formula, space group, case, theory, remark, volume [Å3/atom], experiment
half-Heusler YNiBi, F-43m, -, r²SCAN+rVV10, -, 22.1, -
Zr2MoPd, P4/mmm, -, DFT (r2SCAN), -, 18.6, -
TiCuAl, F-43m, -, DFT-LDA, -, 15.4, -
AlCu, P-6m2, -, EAM (force field), doubtful: it relaxed to a cell whose proportions differ from the given one's by over 8%, 14.3, AlCu (C2/m): volume 14.03 Å³/atom (diffraction)
Li3Rh2In3, I-42d, -, DFT (r2SCAN), -, 16.3, -
TaMoN, P3m1, -, PET-OMat-S (machine-learned potential), -, 13.0, TaMoN (P4/nmm): volume 12.34 Å³/atom (diffraction)
Ir3ZnB2, P6/mmm, -, DFT (r2SCAN), -, 12.7, -
CaZn2Sb2, P-3m1, at 6 GPa, DFT (PBEsol), -, 22.5, CaZn2Sb2 (P-3m1) at ambient pressure: volume 25.50 Å³/atom (diffraction)